compound; space group; case; functional; remark; result; measured
AcReH9; P63/mmc; -; r2SCAN; -; "average net Bader charge per Ac atom 2.06 e; average net Bader charge per Re atom 1.16 e; average net Bader charge per H atom -0.36 e"; -
ordered TaAs0.75P1.25; P1; -; r2SCAN; -; formation energy from the elements -0.65 eV atom⁻¹; -
Al2S2Se; Imm2; -; BEEF-vdW; without LO-TO splitting; maximum zone-center phonon frequency (no LO-TO splitting) 430 cm^-1; -
Tc7Ir; P-6m2; -; r2SCAN; -; "volumetric mass density 12.87 g/cm³; formation energy with respect to competing phases 5 meV per atom; crystal binding energy relative to isolated atoms 6.49 eV atom⁻¹; Fermi-level density of states 0.86 per eV per atom"; -
Co3InSnS2; R-3m; mobile holes (h⁺); r2SCAN with spin–orbit coupling; The undoped crystal's own electrons and holes change the coefficient by 10 μV/K or more up to 10¹⁹ per cm³ at 300 K, up to 10²⁰ at 600 K and up to 10²¹ at 900 K, and the second set's often at heavier doping and lower temperature too. Those values hang on the gap, and on giving electrons and holes the same relaxation time. r2SCAN usually makes a gap too narrow. HSE06 gives these bands a gap of 0.62 eV; "peak τ-scaled power factor σS²/τ at room temperature 13 ×10¹⁰ W/(m K² s); peak τ-scaled power factor σS²/τ at 600 K 31 ×10¹⁰ W/(m K² s); peak τ-scaled power factor σS²/τ at 900 K 35 ×10¹⁰ W/(m K² s)"; -
CrN; P63mc; same cell size and shape as MoN; PBEsol; "doubtful; without LO-TO splitting"; maximum zone-center phonon frequency (no LO-TO splitting) 585 cm^-1; CrN (Fm-3m): highest zone-centre phonon 403 cm⁻¹ (film, 300 K, far-infrared ellipsometry)
ErCrTeO6; P-31c; -; r2SCAN+U and HSE06; -; static ε_r 11.7; -
CaAl3(BO3)4; R32; -; r2SCAN; -; magnetic moment 0.05 μ_B/atom; -